delafossite CuInO2 (R-3m) / r2SCAN+U / frequency of the most intense Raman mode above 50 cm⁻¹: 665 cm^-1 / Raman scattering efficiency of the strongest peak above 50 cm⁻¹: 59.0 10⁻⁹ per cm and steradian / Raman efficiency summed over all non-longitudinal modes above 50 cm⁻¹: 73.8 10⁻⁹ per cm and steradian / fraction of the total integrated Raman intensity in the strongest peak: 80 % / maximum zone-center phonon frequency without the nonanalytic correction: 665 cm^-1; vs lab value: highest zone-centre phonon 678 cm⁻¹ (3-layer polytype, powder, Raman)